Computed values

Within r2SCAN+U, V2CuBaO7 in #62 is found to have an energy above the convex hull of 0.0 meV/atom and a D_calc of 4.43 g/cm³.
Within r2SCAN+U+rVV10 shifted to the HSE06 gap, InMnTlI4 in #11 is found to have an E_onset (direct absorption, α = 1/μm) of 3.30 eV, a calculated absorption threshold measured from the band-gap energy of 0.21 eV, an E_onset (direct absorption, α = 10/μm) of 3.59 eV, an α_dir(589 nm) of 0.00 per μm and a theoretical maximum power conversion efficiency of a 0.5 μm thick solar cell from direct absorption of 2.4 %.
Within HSEsol, Cs3Cl2I in #164 is found to have a calculated bandgap energy of 4.77 eV.
RbAuI3 in C2/m was studied in r2SCAN with spin–orbit coupling (remark: The undoped crystal's own electrons and holes change the coefficient by 10 μV/K or more up to 10¹⁹ per cm³ at 600 K and up to 10²⁰ at 900 K, and the second set's often at heavier doping and lower temperature too. Those values, of which some even have their sign reversed, hang on the gap, and on giving electrons and holes the same relaxation time. r2SCAN usually makes a gap too narrow. HSE06 gives these bands a gap of 0.79 eV), where its intrinsic thermopower along the most conductive direction at 300 K equals -636 uV/K, its intrinsic thermopower along the most conductive direction at 600 K equals -364 uV/K, its intrinsic thermopower along the most conductive direction at 900 K equals -271 uV/K, its Seebeck coefficient α without doping (second most conductive axis, T = 300 K) equals 124 uV/K, its Seebeck coefficient α without doping (second most conductive axis, T = 600 K) equals -60 uV/K and its Seebeck coefficient α without doping (second most conductive axis, T = 900 K) equals -112 uV/K.
Within r2SCAN+rVV10, LaBa2S3 in #12 is found to have a Vzz(La) of 1.49 ×10²¹ V/m², a La quadrupolar asymmetry parameter ηQ of 0.19, a size of the La NMR quadrupolar coupling CQ of 7.40 MHz and a highest zero-field quadrupole resonance frequency of the La nuclei of 1.58 MHz.
Within r2SCAN+rVV10, SrTlNaCl6 in #163 is found to have a formation enthalpy of -1.83 eV per atom.
Ba4O3 in #166 (P = 2 GPa) was studied in MACE-MPA-0 (machine-learned potential), where its cell volume per atom equals 26.0 Å³ per atom.
a-Hf0.48Y0.33Si0.19O1.835 was studied in r2SCAN+rVV10 (remark: a learned potential made the glass; this method failed its lab check; its conductivities tend to be low), where its κAF at 300 K equals 0.762 W/m-K and its thermal diffusivity at 300 K equals 0.326 mm²/s.
SnHfScC in #186 was studied in DFT-r2SCAN, where its avg. Bader charge (Sc) equals 1.59 e, its avg. Bader charge (Hf) equals 1.70 e, its avg. Bader charge (Sn) equals -1.03 e and its avg. Bader charge (C) equals -2.27 e.
Within DFT-r2SCAN, the (001) face of GaY3O in #63 (outermost layer a half layer of O, subsurface Y) is found to have a specific surface energy of 1.14 J/m².
Within HSE06+D3, InSeS in #12 is found to have a cell volume per atom of 23.2 Å³ per atom.
Ag3Ga2AlSe6 in I-4 (at 300 K) was studied in DFT-r2SCAN, where its 50% quantile of the κL-weighted phonon frequency distribution for a 100 nm grain size equals 34 cm^-1 and its 90% quantile of the κL-weighted phonon frequency distribution for a 100 nm grain size equals 105 cm^-1.
Within DFT-r2SCAN, PtAgLa2O6 in #12 is found to have an average spin moment ms per Ag site including the moments it induces of 1 Bohr magnetons.
zincblende GaP was studied in r2SCAN+rVV10, where its D_calc equals 4.16 g/cm³, its energy relative to the most stable decomposition products equals -438 meV/atom and its cohesion energy equals 3.80 eV per atom. As measured, it has a density of 4.14 g/cm³ (zincblende, 300 K) and a cohesive energy of 3.65 eV per atom (zincblende).
The (10-10) face of VMg2O3 in #164 (outermost layer MgO, subsurface VO) was studied in r2SCAN+U, where its unoccupied surface-state depth (Ec − Ess) equals 1.67 eV and its tensile surface stress τ averaged over in-plane directions equals 0.4 N/m.
Ca3Na2Si3O10 in #15 (temp. 300 K) was studied in DFT-r2SCAN, where its 50% quantile of the κL-weighted phonon frequency distribution for a 100 nm grain size equals 81 cm^-1 and its 90% quantile of the κL-weighted phonon frequency distribution for a 100 nm grain size equals 218 cm^-1.
Within DFT-r2SCAN, Er4Si2O7S3 in #141 is found to have a formation enthalpy of -3.19 eV per atom.
LuSmSi in #139 was studied in SevenNet-l3i5 (machine-learned potential), where its lowest q = 0 optical phonon frequency ν_opt (minus sign if imaginary) equals 60.53 cm^-1.
Within DFT-r2SCAN, HgPd2Cs in #166 is found to have a 5p-projected electron count per Cs site in the occupied bands of 6.0, a Cs 5p-band center vs. EF (occupied states) of -9.80 eV, a 4d-projected electron count per Pd site in the occupied bands of 9.6, a Pd 4d-band center vs. EF (occupied states) of -2.16 eV, a 5d-projected electron count per Hg site in the occupied bands of 9.9 and a Hg 5d-band center vs. EF (occupied states) of -7.42 eV.
Within an index that was given by hand, Sn3InAs in #44 (gap: HSE06, wavelength: 365, period: 100, width: 30, height: 150) (remark: with an index that was given by hand) is found to have an ER of the wire-grid polarizer (WGP) at 365 nm of 64.7 dB, a transmission of the wire grid at 365 nm of 58 %, a film refractive index at 365 nm of 3.98 and an imaginary part of the film's refractive index at 365 nm of 2.51.
Within DFT-r2SCAN, Ni2CoHf2MgSb3 in #8 is found to have an elastic shear modulus of 78 GPa and a Young's modulus E of 195 GPa.
Ni3Mo2P in #194 was studied in DFT-r2SCAN, where its formation enthalpy equals -0.32 eV per atom.
C15 Fe2Zr was studied in vdW-DF3-opt2, where its formation enthalpy equals -0.31 eV per atom. When Fe2Zr (Fd-3m) is measured, the formation enthalpy is -75 kJ/mol, or -0.259 eV per atom (at 298 K, from a review of thermodynamic studies).
NiTiGe in #62 (under uniaxial strain of +2% in the [010] direction, other dimensions fixed) was studied in DFT-PBEsol, where its lowest q = 0 optical phonon frequency ν_opt (minus sign if imaginary) equals 105.2 cm^-1.